Computed values

MoWNbS6 (#156) was studied in vdW-DF3-opt1, where its V/N equals 17.9 A^3/atom.

Within HSE, FeIn2AlO6 (P-6m2) is found to have a V/N of 11.3 A^3/atom.

Co12Ti3Ta (#71) (pressurized to 3 GPa) was studied in MACE-MPA-0 (machine-learned potential), where its V/N equals 11.8 A^3/atom.

Ni3B (#62) was studied in r²SCAN, where its V/N equals 9.2 A^3/atom. Measurements on it find a volume of 9.48 Å³/atom (293 K, diffraction).